DFT results

formula  symmetry  case  functional  remark  result  experimental value
Ba3SnO  Imma  -  r2SCAN+rVV10  -  sunlight absorbed by an opaque piece 62 %; daylight through a 10 nm film 38 %; width of hyperbolic range 0.00 eV; mean interband ε2 from 800 to 2500 nm 11  -
rock-salt vanadium monohydride  -  -  r²SCAN  -  density 5.69 g/cm³; energy above competing phases 84 meV/atom; states at Fermi level 0.84 per eV per atom  VH (phase not stated): density = 5.4 g/cm³
Y2MgZrO6  R3  -  HSE06  -  theoretical band gap 6.16 eV  -
Cs2KInBr6  P2_1/c  -  r2SCAN+rVV10  -  gap slope with pressure 136 meV/GPa; theoretical gap slope with log volume -2.43 eV; theoretical least direct gap slope with log volume -2.47 eV; hydrostatic bulk modulus 17.9 GPa  -
post-aragonite barium carbonate  -  -  r²SCAN  -  field gradient Vzz (Ba) 11.1 ×10²¹ V/m²; field gradient's asymmetry (Ba) 0.55; quadrupole coupling size (Ba) 63.3 MHz; highest NQR line (Ba) 33.2 MHz; field gradient Vzz (C) 2.92 ×10²¹ V/m²; field gradient's asymmetry (C) 0.02  BaCO3 (Pnma): field gradient asymmetry = 0.33 (for Ba, by nuclear magnetic resonance), quadrupole coupling = 17.4 MHz (for Ba, for ¹³⁷Ba, by nuclear magnetic resonance)
CoPd5Si2  P2_1/m  -  r²SCAN  -  shear modulus 46 GPa; Young's modulus 125 GPa  -
Ba(PF6)F  P-1  Na on Ba's site  DD-RSH-CAM  further charges may be stable  transition level above valence band (+1/0) 2.02 eV; transition level below conduction band (+1/0) 10.78 eV; transition level above valence band (0/-1) 4.14 eV; transition level below conduction band (0/-1) 8.66 eV  -
indium pyrosilicate (In2Si2O7)  C2/m  -  r²SCAN  without LO-TO splitting  top optical phonon 1153 cm-1  highest zone-centre phonon = 1175 cm⁻¹ (infrared spectroscopy)
ScPdGa  P-6m2  -  PBEsol  -  density of states within about 0.2 eV of the Fermi level 0.589 states/eV per atom; mean Fermi velocity 4.415 10⁵ m/s; shear modulus (Hill average) 42.29 GPa; Young's modulus (Hill average) 112.8 GPa; energy relative to the Pnma structure 46.99 meV/atom; Poisson's ratio (Hill average) 0.334  -
K2Tl3NpS6  C2/m  -  r2SCAN+rVV10  -  energy of formation -0.93 eV/atom  -
NiGaGe (110) surface  F-43m  terminated by NiGaGe over NiGaGe  r²SCAN  -  work function 4.75 eV  -
BaZrN2  P4/nmm  -  HSE06  -  theoretical band gap 2.10 eV  band gap = 1.97 eV (polycrystal, optical absorption edge)
Y8GeSb4Se3  R-3m  -  r2SCAN+rVV10  -  reflectance (450 nm) 34 %; reflectance (550 nm) 34 %; reflectance (633 nm) 34 %; reflectance (650 nm) 34 %  -
C13H10Br2N2O  C2/c  -  r2SCAN+rVV10  -  nearest neighbours (H–N) 1.02 Å; nearest neighbours (C–H) 1.08 Å; nearest neighbours (C–O) 1.24 Å; nearest neighbours (C–C) 1.39 Å; nearest neighbours (C–Br) 1.90 Å  -
Li3LaAs2 (0001) surface  P-3m1  terminated by a half-occupied layer of Li over Li and As, from the bulk band edges  r²SCAN  -  surface ionization energy 3.25 eV  -
monoclinic strontium monoaluminate  -  -  rVV10  -  volume 14.1 Å³/atom  volume = 13.71 Å³/atom (diffraction)
CePdGa6 (001) surface  P4/mmm  terminated by a half-occupied layer of Ce over Ga  r²SCAN  -  moment within spheres of topmost atoms (Ce) 0.98 μB  -
La3MgPt2AuIn2  Amm2  -  r²SCAN  -  elastic constant (C11) 116 GPa; elastic constant (C12) 74.0 GPa; elastic constant (C13) 75.6 GPa; elastic constant (C22) 118 GPa; elastic constant (C23) 51.5 GPa; elastic constant (C33) 110 GPa  -
BaCu2GeS4  I222  -  r²SCAN  -  field gradient Vzz (Ba) 6.08 ×10²¹ V/m²; field gradient's asymmetry (Ba) 0.42; quadrupole coupling size (Ba) 34.7 MHz; highest NQR line (Ba) 17.8 MHz; field gradient Vzz (Cu) -9.80 ×10²¹ V/m²; field gradient's asymmetry (Cu) 0.06  -
Ba2ZrNbO6  Fm-3m  -  r²SCAN  -  highest phonon energy 93 meV  -
SrPd3Al2 (0001) surface  P6/mmm  terminated by 3 Pd over SrAl2  r²SCAN  -  work function 4.43 eV  -
Cr4Mn  C2/m  -  r²SCAN  -  plasma frequency 2.84 eV; rms Fermi velocity 2.33 ×10⁵ m/s; resistivity times mean free path 15.8 ×10⁻¹⁶ Ω m²; lowest plasma frequency 2.37 eV; highest plasma frequency 3.40 eV; resistivity times mean free path along best axis 13.4 ×10⁻¹⁶ Ω m²  -
AgIn2AsTe2  I-4m2  -  PET-MAD-S 1.6 (machine-learned potential)  -  lowest optical phonon at the zone centre (negative if imaginary) 30.87 cm⁻¹; mean lattice thermal conductivity at 300 K 1.945 W/(m K); lattice thermal conductivity across the c axis at 300 K 2.224 W/(m K); mean lattice thermal conductivity at 300 K with a single isotope of each element 1.952 W/(m K)  -
Cu6Ge2S  P-62m  -  PBEsol  without LO-TO splitting  top optical phonon 233 cm-1  -
KNaLaNbO5  P4/nmm  -  r²SCAN  -  net moment 0.00 μB/atom  -
Ba6RhPdIn  P312  -  r²SCAN  -  field gradient Vzz (Pd) -1.19 ×10²¹ V/m²; field gradient's asymmetry (Pd) 0.00; quadrupole coupling size (Pd) 19.0 MHz; highest NQR line (Pd) 5.70 MHz; field gradient Vzz (In) 0.86 ×10²¹ V/m²; field gradient's asymmetry (In) 0.00  -
In5As3Se3  Pmm2  conduction-band electrons  HSE06+SOC  -  Seebeck coefficient at 300 K (doping 1e+18 per cm³) -193 μV/K; Seebeck coefficient at 300 K (doping 1e+19 per cm³) -63 μV/K  -
BaPtAuSb2  P2_1/m  -  r2SCAN+rVV10  -  wavelength (dip in reflectance) 610 nm; reflectance (dip in reflectance) 41 %  -
InGaO2  Ima2  -  DD-r2SCANH with spin-orbit coupling  -  theoretical band gap 0.98 eV  -
TaW2VP4  C2  -  SevenNet-0 (machine-learned potential)  -  volume 14.6 Å³/atom  -
cubic antiperovskite Ca3PN (110) surface  -  -  r2SCAN+rVV10  -  surface energy 0.96 J/m2  -
Li2GaMnSe4  P2/m  ferromagnetic (001) planes stacked antiferromagnetically  PBEsol  -  density of states within about 0.4 eV of the Fermi level 0.312 states/eV per atom; largest spin moment on one atom 3.384 μB; energy relative to the ferromagnetic start 30.18 meV per Mn atom  -